Computed values

Crystal & Space group & System & Functional & Remark & Result & experiment \\
\hline
HfZr3O8 & P-1 & - & DFT (r2SCAN) & - & field gradient Vzz (Hf) 12.6 ×10²¹ V/m²; field gradient's asymmetry (Hf) 0.12; quadrupole coupling size (Hf) 1023 MHz; highest NQR line (Hf) 219 MHz & - \\
CsYCdCl6 & P312 & - & r²SCAN+rVV10 & - & electron mass (in the ab plane) 0.74 m_e; electron mass (along c) 1.6 m_e & - \\
Ti2Mo3Si3 & C2/c & silver on the titanium site (AgTi), substitution level 1/8 & DFT (r2SCAN) & - & substitution energy 2.85 eV & - \\
MgNiGe2O6 & C2/c & - & r²SCAN+U & - & hole mass (along c) 1.8 m_e; hole mass (along b) 8.4 m_e & - \\
Na4HgP2 & R-3m & sodium antisite on the mercury site (NaHg), in the growth limit that most favours this defect & r²SCAN+rVV10 with HSE06 band edges & further charges may be stable & formation energy with Fermi level at valence band top (charge 0) 1.34 eV; formation energy with Fermi level at valence band top (charge -1) 2.00 eV & - \\
RaPbSO6 & P312 & - & PET-MAD-S 1.6 (machine-learned potential) & - & lowest optical phonon at the zone centre (negative if imaginary) 58.79 cm⁻¹ & - \\
KLiVF6 & P312 & - & DFT (r2SCAN) & - & largest spin moment on one atom 0.970 μB & - \\
La2CuAlS5 & Cmc2_1 & T = 600 K & DFT (r2SCAN) & - & lattice thermal conductivity within one 100 nm grain (a) 1.3 W/(m K); lattice thermal conductivity within one 100 nm grain (b) 0.58 W/(m K); lattice thermal conductivity within one 100 nm grain (c) 0.72 W/(m K) & - \\
α-silver gallium oxide & R-3m & silver antisite on the gallium site (AgGa), assuming phase equilibrium with the bulk decomposition products & r²SCAN with HSE06 band edges & - & formation energy with Fermi level at valence band top (charge -1) 3.53 eV; formation energy with Fermi level at valence band top (charge -2) 5.70 eV & - \\
HfPd9Sn2 & P4/mmm & - & DFT (r2SCAN) & - & unscreened plasma energy of free electrons 2.76 eV; least unscreened plasma energy over polarisations 2.52 eV; plasmonic quality −ε1/ε2 at 633 nm 0.03; sunlight absorbed by an opaque piece 39 %; daylight through a 10 nm film 14 %; width of hyperbolic range 0.00 eV & - \\
AgFeS2 & I-42d & - & GW (G0W0@r²SCAN) & - & calculated least direct gap 1.87 eV; calculated band gap with spin-orbit coupling 1.58 eV; quasiparticle weight at valence top 0.71; quasiparticle weight at conduction bottom 0.61 & AgFeS2 (I-42d): band gap = 0.88 eV (nanostructure, optical measurements on nanowire ensembles) \\
Sc3HfSi8 & Pmm2 & - & DFT (r2SCAN) & metallic, and in good metals electrons carry most of the heat & bulk over shear modulus 1.24; longitudinal sound speed 6.87 km/s; transverse sound speed 4.29 km/s; mean sound speed 4.72 km/s; Debye temperature 551 K; minimum lattice thermal conductivity 1.3 W/(m K) & - \\
Sr2Mg2P3 & C2/m & - & HSE06 with spin–orbit coupling & - & undoped conductivity over relaxation time (best conducting, 600 K) 0.00034 ×10¹⁸ per Ω m s; undoped conductivity over relaxation time (best conducting, 900 K) 0.021 ×10¹⁸ per Ω m s; undoped conductivity over relaxation time (second, 600 K) 9.3e-05 ×10¹⁸ per Ω m s; undoped conductivity over relaxation time (second, 900 K) 0.0051 ×10¹⁸ per Ω m s; undoped conductivity over relaxation time (third, 600 K) 3.1e-05 ×10¹⁸ per Ω m s; undoped conductivity over relaxation time (third, 900 K) 0.0016 ×10¹⁸ per Ω m s & - \\
Co4RhPt & Cmcm & - & r²SCAN with spin–orbit coupling & - & spin magnetisation 1.47 T & - \\
GaBP2 & R3m & -1.5% uniaxial strain along [1-100] & r²SCAN+D3(BJ) & - & calculated band gap 0.41 eV & - \\
crystalline W3VN4 on top of ZrO2, interfacial oxygen 2 nm⁻² & - & - & r²SCAN with HSE06 band edges & a learned potential made the glass; doubtful & hole barrier 3.932 eV & - \\